Within r2SCAN meta-GGA, YScO3 (space group P63cm) is found to have a rate of change of the top mode's frequency with pressure of 5.3 cm-1/GPa, a Grüneisen parameter of the highest-frequency mode of 1.21, a lowest mode Grüneisen parameter γi, excluding modes below 50 cm-1 of -0.1 and an incompressibility of 162 GPa.
Within HSEsol, Sc3ZnAl2 (space group #123) is found to have a cell volume per atom of 18.6 Å³/atom.
Within r²SCAN+rVV10, LiMg3BiTe2 (space group Pmn21) is found to have a total magnetic moment per atom of 0.00 Bohr magnetons per atom.
Within Boltzmann transport with scattering in proportion to the density of states (r²SCAN's bands fitted to HSE06's, with spin-orbit coupling), Li4Ti4Ni5Ge5 (space group #82) (temperature: 600, bands: hse06, doping: 21) is found to have a thermoelectric power for 10²¹ electrons/cm³ at 600 K assuming a relaxation time inversely proportional to the density of states of -118 uV/K and a p-type Seebeck coefficient S (p = 10²¹ cm⁻³, T = 600 K, τ⁻¹ ∝ DOS) of 117 uV/K.
A sheet of PbBi2S4 (space group R-3m) (2 layers) was studied in BEEF-vdW, where its energy of cleavage equals 0.19 J m⁻².
Within r²SCAN + spin-orbit coupling, Sr3Br5Cl (space group #10) is found to have a spin splitting ΔEVB of 0.00 meV, a k-linear spin-splitting coefficient of the valence band of 0.00 eV Å, a spin-splitting energy ΔE (CB) of 0.00 meV and a conduction band spin splitting parameter αc of 0.00 eV Å.
a (11-20)-oriented NdCuO3 surface (space group #167) was studied in r²SCAN+U, where its γ_surf equals 1.31 J m⁻².
monolayer PtSe2 on CuZn(110) was studied in r²SCAN+rVV10, where its unrelaxed work of adhesion equals 0.873 J m⁻², its height of the monolayer above the substrate surface equals 2.412 Å, its contact work function equals 4.795 eV and its ΔE_vac on adding the sheet equals 0.065 eV.
ScRh4CuIn2 (space group P4/mmm) was studied in r2SCAN meta-GGA, where its shear modulus equals 71.2 GPa, its E equals 188 GPa, its Poisson's ratio σ equals 0.32, its volumetric mass density equals 10.1 g/cm3, its bulk modulus equals 175 GPa and its universal anisotropy equals 0.49.
Within r²SCAN+U, a (201)-oriented calcium-ferrite-type CaCo2O4 surface (spin-paired calculation) is found to have a γ_surf of 2.18 J m⁻².
Within r2SCAN meta-GGA, Ba4SrAu (space group #11) is found to have a Js of 0.025 T and a DOS spin polarization at EF of 4 %.
YTeBr (space group #59) ((001) biaxial strain, ε = +2%) was studied in DFT-LDA (remark: without LO-TO splitting), where its highest Γ-point phonon frequency equals 195 cm⁻¹.
Rh2PtCuAl4 (space group R-3m) was studied in DFT-LDA, where its cell volume per atom equals 13.1 Å³/atom.
The (110) surface of Mg2Si (space group Fm-3m) (ending in half a plane of Mg2Si over Mg2Si, from the bulk band edges) was studied in HSE06 hybrid DFT, where its surface IP equals 3.91 eV.
Within r2SCAN meta-GGA, Hf3Zr3MnTe2 (space group #189) is found to have a log-log slope of magnetic moment versus volume of 2.42 and a bulk modulus of 112 GPa.
Within optPBE-vdW, Mg4HgSeTe4 (space group #44) is found to have an E_f of -0.80 eV/atom.
Within r2SCAN meta-GGA, LaMg3Pd2 (space group #191) is found to have a ρλ along the worst axis of 22.1 ×10⁻¹⁶ Ω m².
InPO4 (space group I41/amd) was studied in PET-OMAD-S (machine-learned potential), where its elastic tensor component C44 equals 67.92 GPa, its Voigt-Reuss-Hill Poisson ratio ν_VRH equals 0.317, its longitudinal sound velocity vl (polycrystalline) equals 6.657 km/s, its vt (polycrystal) equals 3.449 km/s and its θD from elastic constants equals 515.6 K.
Within a dielectric-dependent hybrid + spin-orbit coupling, LaAl0.75Lu0.25O3/KTaO3 on LaAl0.75Lu0.25O3(001) is found to have a VBM of the first layer relative to the second layer of 0.511 eV, a computed band gap Eg of the first layer of 5.942 eV and a computed band gap Eg of the second layer of 3.865 eV.
Na2Ba6Nb2O9(PO4)2 (space group #164) was studied in r2SCAN meta-GGA, where its cell volume per atom equals 14.8 Å³/atom. In experiments on it, the volume is 14.69 Å³/atom (diffraction).
CaNiIn4 (space group #51) was studied in r2SCAN meta-GGA, where its real part ε1 of the complex permittivity for 633 nm light equals -14 and its imaginary part of the dielectric function at 633 nm equals 28.
Zr6Sn2O (space group #128) was studied in r2SCAN meta-GGA, where its shear modulus equals 26 GPa and its E equals 72 GPa.
W3MoSe8 (space group #187) was studied in HSE06 hybrid DFT, where its ion-clamped dielectric constant equals 11.6, its refractive index equals 3.41, its linear birefringence equals 1.305, its sub-bandgap reflectance equals 0.299 and its electronic polarizability αe equals 46.2 Å³ per formula unit.
Within r²SCAN with HSE06 band edges, a zinc-on-tungsten antisite in double perovskite strontium zinc tungstate (space group #14) (remark: further charges may be stable; The perfect crystal gains by a distortion that a defect or a carrier set off in another calculation, so it is probably unstable at 0 K, and these numbers are for the undistorted form) is found to have a (-2/-3) level relative to the valence band maximum of 2.35 eV, a (-2/-3) level's depth below the conduction band minimum of 2.23 eV, a (-3/-4) level relative to the valence band maximum of 2.61 eV and a (-3/-4) level's depth below the conduction band minimum of 1.98 eV.